Measured properties

Pu2C3 (I-43d, 40 atoms per cell, in equilibrium with carbon) | experimental | volume of the unit cell 538 Å³, or 13.45 Å³ per atom
CuAlO2 (delafossite, R-3m, hexagonal axes, 12 atoms per cell) | experimental | volume of the unit cell 120 Å³, or 10.00 Å³ per atom
Sr2NF (Fd-3m, 64 atoms per cell, single crystal, single-crystal X-ray diffraction) | experimental | volume of the unit cell 1222 Å³, or 19.10 Å³ per atom
YCo3B2 (P6/mmm, 6 atoms per cell, diffraction) | experimental | volume of the unit cell 66.65 Å³, or 11.11 Å³ per atom
CuInTe2 (I-42d, 16 atoms per cell, X-ray diffraction) | experimental | volume of the unit cell 473.1 Å³, or 29.57 Å³ per atom
H10C3N2O2 (Pna21, Z = 4, 100 K, diffraction) | experimental | volume of the unit cell 597.3 Å³, or 8.78 Å³ per atom
SrO (rock-salt, Fm-3m, Z = 4) | experimental | volume of the unit cell 135.3 Å³, or 16.92 Å³ per atom
V2HgO6 (Pbca, 36 atoms per cell, 293 K, diffraction) | experimental | volume of the unit cell 420.9 Å³, or 11.69 Å³ per atom
Cr2S3 (rhombohedral, R-3, hexagonal axes, 30 atoms per cell) | experimental | volume of the unit cell 508.6 Å³, or 16.95 Å³ per atom
TaSiRh (Pnma, 12 atoms per cell, diffraction) | experimental | volume of the unit cell 174.1 Å³, or 14.51 Å³ per atom
LiBH4O4 (Pbca, Z = 8, 120 K, diffraction) | experimental | volume of the unit cell 620.6 Å³, or 7.76 Å³ per atom
CeCo2Si2 (I4/mmm, 10 atoms per cell, diffraction) | experimental | volume of the unit cell 153.4 Å³, or 15.34 Å³ per atom
Li3Sb (P63/mmc, 8 atoms per cell, diffraction) | experimental | volume of the unit cell 159 Å³, or 19.88 Å³ per atom
LiScO2 (tetragonal, α-LiFeO2 type, I41/amd, Z = 4, X-ray diffraction) | experimental | volume of the unit cell 163 Å³, or 10.19 Å³ per atom
Cs2SO4 (Pnma, 28 atoms per cell, diffraction) | experimental | volume of the unit cell 563.7 Å³, or 20.13 Å³ per atom
HfNiSn (AgAsMg type, F-43m, 12 atoms per cell, powder) | experimental | volume of the unit cell 225.1 Å³, or 18.76 Å³ per atom
HgPo (NaCl type, Fm-3m, 8 atoms per cell, 298 K) | experimental | volume of the unit cell 244.1 Å³, or 30.52 Å³ per atom
WO3 (tetragonal, P4/nmm, Z = 2, above 700 °C) | experimental | volume of the unit cell 107.9 Å³, or 13.49 Å³ per atom
Dy (P63/mmc, 2 atoms per cell) | experimental | volume of the unit cell 63.04 Å³, or 31.52 Å³ per atom
BaLa2ZnO5 (tetragonal, I4/mcm, 36 atoms per cell, x-ray powder Rietveld refinement) | experimental | volume of the unit cell 553.8 Å³, or 15.38 Å³ per atom
ScMn6Ge6 (P6/mmm, Z = 1, 1.5 K, neutron powder diffraction) | experimental | volume of the unit cell 187.1 Å³, or 14.40 Å³ per atom
Ba3SbFe3Si2O14 (P321, Z = 1, 295 K, X-ray powder diffraction) | experimental | volume of the unit cell 329.2 Å³, or 14.31 Å³ per atom
TmInNi4 (F-43m, Z = 4, diffraction) | experimental | volume of the unit cell 342.1 Å³, or 14.25 Å³ per atom
PbS (galena, Fm-3m, 8 atoms per cell) | experimental | volume of the unit cell 209 Å³, or 26.12 Å³ per atom